Experimental results

Task: give the experimental result for BaMg2Sb2 (P-3m1, 5 atoms per cell, diffraction).
Answer: conventional cell volume 160 Å³

Task: give the experimental result for CaH12C6O12S2 (P-1, Z = 2, 295 K, diffraction).
Answer: conventional cell volume 697 Å³

Task: give the experimental result for K2InH2Cl5O (Pnma, 44 atoms per cell, diffraction).
Answer: conventional cell volume 994 Å³

Q: What conventional cell volume has been measured for C12H15SSe2 (P-1, 60 atoms per cell, 100 K, diffraction)?
A: 614 Å³.

Task: give the experimental result for C5H3I (Cc, 72 atoms per cell, 100 K, diffraction).
Answer: conventional cell volume 985 Å³

Q: What conventional cell volume has been measured for Pb2CCl2O3 (P4/mbm, Z = 4, diffraction)?
A: 587 Å³.

Task: give the experimental result for Li2TlAu (F-43m, Z = 4, diffraction).
Answer: conventional cell volume 281 Å³

Q: What conventional cell volume has been measured for Sc (β, bcc, Im-3m, 2 atoms per cell, 1623 K)?
A: 53 Å³.